Formula  Space group  Case  Theory  Remark  Result  measured
triclinic Sb3P  P-1  -  r2SCAN+D3(BJ)  -  density of electronic states g(E) within roughly 0.2 eV on either side of the Fermi level 0.043 states/eV per atom  -
hexagonal barium chloride (BaCl2)  P-62m  -  r2SCAN+rVV10  -  linear pressure coefficient of Eg -26.3 meV/GPa; calculated band gap volume deformation potential 1.04 eV; calculated aV (lowest direct gap) 1.04 eV; bulk modulus of elasticity 39.5 GPa  BaCl2 (Pnma): bulk modulus 47.2 GPa
HfNb2Mo5  I4/mmm  -  GGA-PBEsol  -  lowest zone-center optical phonon frequency (negative if imaginary) 148.2 cm⁻¹; phonon-induced electrical resistivity parallel to the basal plane at 300 K 5.299 μΩ-cm; c-axis ρe-ph at 300 K 5.352 μΩ-cm; electron-phonon coupling parameter 0.312; electron mean free path at 300 K 13.32 nm  -
tetragonal ThScCBi  P4/nmm  -  r²SCAN  -  D(EF) with spin-orbit interaction 0.26 per eV per atom  -
orthorhombic Zr5RuRh2  Pbam  -  r²SCAN  -  Fermi-level DOS projected onto Zr 4d orbitals (per eV per Zr atom) 0.92; Fermi-level DOS projected onto Ru 4d orbitals (per eV per Ru atom) 0.43; Fermi-level DOS projected onto Rh 4d orbitals (per eV per Rh atom) 0.35  -
orthorhombic tin monoxide (SnO)  Pmn2_1  for T = 600 K  r2SCAN+rVV10  -  force from third-order IFCs as % of that from second-order IFCs at classical thermal displacements 27; percentage contribution of four-phonon processes to the scattering of heat-carrying phonons 16; coherences' conductivity κC as a percentage of total lattice thermal conductivity 2  -
hexagonal InSn3  P-6m2  -  r²SCAN  -  plasma frequency ωp 9.22 eV; √⟨v_F²⟩ 12.9 ×10⁵ m/s; interconnect figure of merit ρλ 7.82 ×10⁻¹⁶ Ω m²; smallest principal plasma frequency 8.56 eV; maximum plasma energy ħω_p 9.53 eV; product of resistivity and electron mean free path along the most favourable axis 7.32 ×10⁻¹⁶ Ω m²  -
trigonal CuSnAs  P3m1  -  r²SCAN  -  interband imaginary permittivity ε″ at 0.5 eV 15; interband imaginary permittivity ε″ at 0.75 eV 9.0; interband imaginary permittivity ε″ at 1 eV 4.6; interband imaginary permittivity ε″ at 1.25 eV 11; interband imaginary permittivity ε″ at 1.5 eV 39; interband imaginary permittivity ε″ at 2 eV 36  -
Rb(NH3)2F  C2/c  -  r²SCAN  -  V/N 9.9 Å³/atom  -
In2SnSbTe4  P2/m  -  r2SCAN+rVV10  -  DOS at the Fermi level 0.37 per eV per atom  -
CaPdP  Pmc21  -  r²SCAN  -  absorption cross section per particle volume (C_abs/V) for a small sphere immersed in water, 400 to 700 nm 13 μm²/μm³; absorption cross section per particle volume (C_abs/V) for a small sphere immersed in water, 700 to 1350 nm 2.3 μm²/μm³  -
Ca3IrAl3Si2  P-62m  -  GGA-PBEsol  -  formation enthalpy -0.58 eV per atom  -
zircon-type scandium phosphate  -  hafnium substituting for scandium  r2SCAN with HSE06 band edges  further charges may be stable  (+1/0) level relative to the valence band maximum 5.68 eV; (+1/0) level's depth below the conduction band minimum 1.01 eV  -
hexagonal SrNi2Ir3  P6/mmm  -  r²SCAN  -  3d orbital population per Ni atom (occupied states) 8.8; nickel 3d band centre (filled states only, Fermi level at zero) -1.77 eV; 5d orbital population per Ir atom (occupied states) 8.0; iridium 5d band centre (filled states only, Fermi level at zero) -2.90 eV  -
SrMg2MoN4  Pmn21  -  r²SCAN  -  a-axis hole effective mass 1.4 m_0; c-axis hole mass mh,c 3.1 m_0; hole effective mass along the b axis 3.7 m_0  -
Ti2Mn5FeB2  P4/mbm  -  r²SCAN  -  shortest Mn–B bond length 2.16 Å; shortest Mn–Fe bond length 2.49 Å; shortest Ti–B bond length 2.54 Å  -
hexagonal UCuSn  P6_3/mmc  -  LDA (VWN)  -  total magnetic moment per atom 0.79 μB/atom  -
monoclinic copper metaphosphate (CuP2O6)  C2/c  -  HSE  -  max abs(m) in Cu atomic spheres 0.82 μB  -
tetragonal PdPb2  I4/mcm  -  r2SCAN+D4  -  lattice parameter a 6.902 Å; cell length c 5.880 Å  a = 6.859, c = 5.838 Å
tetragonal zinc antimonate (ZnSb2O6)  P4_2/mnm  nitrogen substituting for oxygen, 4f position, fractional coordinates 0.31, 0.31, 0  HSE  -  (+3/+2) level relative to the valence band maximum 0.35 eV; (+3/+2) level's depth below the conduction band minimum 2.41 eV; (0/-1) level relative to the valence band maximum 2.40 eV; (0/-1) level's depth below the conduction band minimum 0.37 eV  -
Sr2Pd4CuAs3  P-4m2  -  r²SCAN  -  Fermi-level DOS projected onto Sr 4d orbitals (per eV per Sr atom) 0.36; Fermi-level DOS projected onto Pd 4d orbitals (per eV per Pd atom) 0.40; Fermi-level DOS projected onto Cu 3d orbitals (per eV per Cu atom) 0.13; Fermi-level DOS projected onto As 4s orbitals (per eV per As atom) 0.037; Fermi-level DOS projected onto As 4p orbitals (per eV per As atom) 0.58  -
trigonal Cu2ScGaO4  P-3m1  zirconium substituting for scandium  r2SCAN with HSE06 band edges  -  (+1/0) level relative to the valence band maximum 2.46 eV; (+1/0) level's depth below the conduction band minimum 0.06 eV  -
monoclinic copper pyroarsenate (Cu2As2O7)  C2/m  -  r²SCAN  -  conduction-band effective mass 3.30 m_0  -
orthorhombic MgGa2GeN4  Pmn2_1  -  r²SCAN  -  total magnetic moment per atom 0.00 μB/atom  -